Calculated properties

Task: estimate the revTPSS result for ScAlN2 [P3m1].
Answer: volume 13 Å³/atom

Q: What does r²SCAN give for PbFCl-type LaSeF?
A: The volume is 21 Å³/atom.

Q: What does GGA-PBEsol give for CdZn2Se3 [I-4m2]?
A: The volume is 24 Å³/atom.

Task: estimate the GGA-PBEsol result for ZnSiN2 [P3m1] (-2% biaxial strain in the (0001) plane).
Answer: volume 10 Å³/atom

Q: What does rev-vdW-DF2 give for Sr2BiAlO6 [R-3]?
A: The volume is 13 Å³/atom.

In the lab, BaSb2O6 (P-31m) shows a volume of 15.59 Å³/atom (294 K, diffraction).
Task: estimate the HSE result for BaSb2O6 [P-31m].
Answer: volume 16 Å³/atom

Q: What does GGA-PBE give for Ti3InO6 [R3]?
A: The volume is 11 Å³/atom.

Experiment gives Ir (Fm-3m) at ambient pressure a volume of 14.15 Å³/atom (diffraction).
Q: What does GFN1-xTB (tight binding) give for fcc Ir (at 7.5 GPa)?
A: The volume is 15 Å³/atom.

Task: estimate the GGA-PBE result for Mo2NP [P-6m2].
Answer: volume 12 Å³/atom

Q: What does r²SCAN give for RbPaO3 [R-3]?
A: The volume is 20 Å³/atom.

When YTaO4 (P2/c) is measured, the volume is 12.25 Å³/atom (diffraction).
Task: estimate the r²SCAN result for M'-YTaO4 [P2/c].
Answer: volume 12 Å³/atom

Task: estimate the r²SCAN result for Th2RuRhGe2 [Imm2].
Answer: volume 22 Å³/atom

When CaMgSi2O6 (C2/c) is measured, the volume is 10.98 Å³/atom (diffraction).
Q: What does PET-OMAD-S (machine-learned potential) give for CaMgSi2O6 [R-3]?
A: The volume is 11 Å³/atom.

Experimentally, Ti2CS (P63/mmc) has a volume of 12.49 Å³/atom (diffraction).
Task: estimate the PET-MAD-S 1.6 (machine-learned potential) result for Ti2CS [P63/mmc].
Answer: volume 12 Å³/atom

As measured, unstrained Cu (Fm-3m) has a volume of 11.83 Å³/atom (diffraction).
Task: estimate the RPBE result for Cu [Fm-3m] (+0.8% biaxial strain in the (001) plane).
Answer: volume 12 Å³/atom

Q: What does SevenNet-l3i5 (machine-learned potential) give for LaRu3Pb2 [P6/mmm] (at 1.5 GPa)?
A: The volume is 21 Å³/atom.

Q: What does r²SCAN+U give for Ba2NiMnO6 [Fm-3m]?
A: The volume is 12 Å³/atom.

Q: What does r²SCAN+rVV10 give for CdIn4Br6 [R32]?
A: The volume is 35 Å³/atom.

Experimentally, AlBr3 (P21/c) has a volume of 33.86 Å³/atom (diffraction).
Task: estimate the HSE06+D3 result for AlBr3 [R-3].
Answer: volume 26 Å³/atom

Q: What does DFT-LDA give for perovskite MgCNi3 (at 6 GPa)?
A: The volume is 10 Å³/atom.

Q: What does r²SCAN give for CsMnFe3F12 [R3m]?
A: The volume is 17 Å³/atom.

Q: What does r²SCAN+rVV10 give for Zn2HfSe4 [Cccm]?
A: The volume is 21 Å³/atom.

Task: estimate the PET-OMat-S (machine-learned potential) result for GeSi3 [P3m1] (-1% biaxial strain in the (0001) plane).
Answer: volume 21 Å³/atom

Task: estimate the PBE+U result for Li3IrMn2O6 [C2/m].
Answer: volume 10 Å³/atom

Q: What does SevenNet-l3i5 (machine-learned potential) give for Cd3Sb2 [Pn-3m]?
A: The volume is 33 Å³/atom.

Q: What does GGA-PBEsol give for Mg3Pd3SnSb2 [I-4m2]?
A: The volume is 21 Å³/atom.

Experimentally, unstrained CaTe (Fm-3m) has a volume of 31.93 Å³/atom (diffraction).
Task: estimate the PET-OMAD-S (machine-learned potential) result for rock-salt CaTe (-2% biaxial strain in the (111) plane).
Answer: volume 30 Å³/atom

As measured, OsAs2 (Pnnm) has a volume of 16.82 Å³/atom (diffraction).
Task: estimate the GGA-PBEsol result for omeiite (OsAs2).
Answer: volume 17 Å³/atom

Q: What does r²SCAN give for CaPtH3 [Pm-3m]?
A: The volume is 10 Å³/atom.

Task: estimate the r²SCAN result for LiGe2N3 [Cmc21].
Answer: volume 11 Å³/atom